Within r²SCAN, HfRu4Sn3 in I4/mmm, tetragonal is found to have an unscreened plasma energy of the conduction electrons of 2.51 eV, a lowest of the three principal unscreened plasma energies of 2.09 eV, a lowest bulk plasmon energy of 19.56 eV, a solar absorptance of an opaque sample of 52 %, a luminous transmittance of a 10 nm thick film of 23 % and a hyperbolic spectral bandwidth Δ(ħω) of 0.00 eV.
Within r²SCAN with HSE06 band edges, the V_{O} defect in TbPO4 (terbium phosphate) in I41/amd, tetragonal (remark: further charges may be stable; 4f levels left out) is found to have a (2+/0) charge transition level above the VBM of 2.80 eV, a (2+/0) charge transition level below the CBM of 5.08 eV, a (0/−) charge transition level above the VBM of 6.92 eV and a (0/−) charge transition level below the CBM of 0.96 eV.
Within r²SCAN, K2Na2CeO4 in C2/m, monoclinic (at 600 K) is found to have a wavenumber below which modes carry 50% of the heat in a polycrystal with 100 nm grains of 63 cm⁻¹ and a wavenumber below which modes carry 90% of the heat in a polycrystal with 100 nm grains of 238 cm⁻¹.
Within r²SCAN, Ca2Ni3CuAs4 in P-4m2, tetragonal is found to have a hyperbolic spectral bandwidth Δ(ħω) of 0.00 eV and a mean imaginary part of the interband dielectric function from 800 to 2500 nm of 35.
Fe6NiRh4Ga in P4/mmm, tetragonal was studied in r²SCAN, where its magnetic moment equals 1.84 μ_B/atom.
MgFeRh in P4/nmm, tetragonal was studied in r²SCAN, where its magnetic moment at the Mg site equals -0.04 μB, its magnetic moment at the Fe site equals 3.18 μB and its magnetic moment at the Rh site equals 0.62 μB.
The F_{O} defect in MoO3 (molybdenum trioxide) in P63/m, hexagonal (site 6h at 0.01 0.28 0.25) was studied in HSE (remark: further charges may be stable), where its (+/0) charge transition level above the VBM equals 2.68 eV and its (+/0) charge transition level below the CBM equals 1.64 eV.
The (101) surface plane of CaCrNiAs2 in I-4m2, tetragonal (top layer As, then Ni) was studied in r²SCAN, where its work function equals 4.83 eV.
Ba2ZnCdSn2 in C2/m, monoclinic was studied in r²SCAN, where its mass per unit volume equals 5.761 g/cc, its average nearest-neighbor distance ⟨dNN⟩ equals 3.051 Å, its unit cell dimension a equals 21.46 Å, its b equals 4.816 Å, its lattice constant c equals 8.354 Å and its β (conventional cell) equals 112.9 °.
MgZrTi2 in P4mm, tetragonal was studied in r²SCAN, where its elastic stiffness constant C11 equals 162 GPa, its elastic stiffness constant C12 equals 28.1 GPa, its elastic stiffness constant C13 equals 55.6 GPa, its elastic stiffness constant C33 equals 111 GPa, its elastic stiffness constant C44 equals 57.4 GPa and its elastic stiffness constant C66 equals 21.8 GPa.
Within PET-OMat-S (machine-learned potential), ZnMoO4 (zinc molybdate) in I41/a, tetragonal (at 8 GPa) is found to have a lowest zone-center optical phonon frequency (negative if imaginary) of -89.27 cm⁻¹.
Electron carriers in Sr8P5F in I-4, tetragonal was studied in HSE06 with spin–orbit coupling, where its thermoelectric power at 600 K and a carrier density of 1e+18 cm⁻³ equals -465 μV/K, its thermoelectric power at 600 K and a carrier density of 1e+19 cm⁻³ equals -272 μV/K, its thermoelectric power at 600 K and a carrier density of 1e+20 cm⁻³ equals -114 μV/K and its thermoelectric power at 600 K and a carrier density of 1e+21 cm⁻³ equals -29 μV/K.
Within r²SCAN with spin–orbit coupling, C6H8Br2O2S in P-1, triclinic is found to have an energy separation of the spin-split valence bands of 0.00 meV, a linear spin-splitting coefficient for holes of 0.00 eV Å, a spin-splitting energy ΔE (CB) of 0.00 meV and a conduction band spin splitting parameter αc of 0.00 eV Å.
Measurements on Ba5In4Te4S7 (Imm2) find a band gap of 2.13 eV (optical absorption edge). Ba5In4Te4S7 in Imm2, orthorhombic was studied in r²SCAN, corrected for spin-orbit coupling, where its theoretical band gap equals 1.61 eV.
Co4VO6(PO4) in C2, monoclinic was studied in r²SCAN+U, where its maximum altermagnetic spin splitting equals 0.33 eV, its average altermagnetic (AM) splitting of opposite-spin bands equals 0.080 eV and its energy by which the lowest altermagnetic ordering is favored over its best non-AM competitor equals 20.3 meV per magnetic atom.
Ag3NbCl8 in C222, orthorhombic was studied in r²SCAN+rVV10, where its electron effective mass along the a axis equals 3.8 m_0, its electron effective mass along the b axis equals 3.9 m_0 and its c-axis electron effective mass equals 4.7 m_0.